ilmenite-type zinc metasilicate (#148) by DFT-PBE → atomic volume 9 Å³/atom [measured: ZnSiO3 (C2/c): volume = 11.05 Å³/atom (diffraction)]
InAs–GaAs alloy (47% GaAs) doped with Cd to 10^18.55 cm⁻³, grown at 800 °C, anion share 0.2 and a hydrogen partial pressure of 10^−1 bar, with a post-growth anneal at 400 °C by HSE (33% exact exchange) defect energies in mass action → common logarithm of the number of holes per cubic centimeter 18.43, log₁₀ of the concentration of compensating charges in cm⁻³ 14.18, dopant chemical potential relative to saturation -0.0898 eV
double perovskite Sr2LuBiO6 by DFT-HSE06 → calculated band gap 3.6 eV
Cs3Bi2Br9 (P-3m1) by DFT-r2SCAN → high-frequency dielectric constant 3.89
tetragonal RbKMg2F6 (rubidium potassium magnesium fluoride) (#123) by PBE0 → atomic volume 13 Å³/atom
tetragonal lithium calcium germanate (Li2CaGeO4) (#121) by r²SCAN+rVV10 → formation energy -2.5 eV/atom
tetragonal intermetallic Fe2GaAl (#139) by DFT-r2SCAN → formation energy -0.1 eV/atom
VFeP (F-43m) by PET-OMat-S (machine-learned potential) → aggregate compressional wave velocity VP 7.798 km/s, vt (polycrystal) 4.483 km/s, Debye temperature (elastic) 636.6 K
hexagonal BiNbS2 (bismuth niobium sulfide) (#187) by r²SCAN+rVV10, from the optical spectrum → plasma frequency of the conduction electrons 5.25 eV
tetragonal MnGaP2 (manganese gallium phosphide) (#122) by DFT-r2SCAN → atomic volume 20 Å³/atom
trigonal NaLaHgI6 (sodium lanthanum mercury iodide) (#143) by r²SCAN with spin-orbit coupling → r²SCAN spin-splitting energy ΔE at the VBM 8 meV, αR (VBM, r2SCAN) 0.06 eV Å, uniaxial share of the spin texture around the valence band maximum, calculated with r2SCAN 100 %, r²SCAN-calculated overall uniaxial share of spin polarisation at the valence band edge 100 %, r²SCAN spin-splitting energy ΔE at the CBM 66 meV
cubic BaMg3S4 (barium magnesium sulfide) (#221) by DFT-PBE → formation energy -1.3 eV/atom
Fe3Ge (Fm-3m), double counting: fixed, kelvin: 600 by PBEsol+DMFT at 600 K with a fixed double counting, paramagnetic → DMFT gap in the paramagnetic phase 0.0 eV, largest long-lived local moment along one axis in paramagnetic DMFT 2.4 Bohr magnetons, largest equal-time local moment ⟨m_z²⟩^(1/2) from dynamical mean-field theory (DMFT) 2.64 Bohr magnetons
tetragonal ZrTi2O6 (zirconium titanium oxide) (#136) by DFT-PBE → atomic volume 11 Å³/atom
ZnSnF6 (R-3) by DFT-HSE06 → calculated minimum direct band gap 6.40 eV
trigonal CdNiF6 (cadmium nickel fluoride) (#149) by r²SCAN+U → rigidity modulus 22 GPa, modulus of elasticity 59 GPa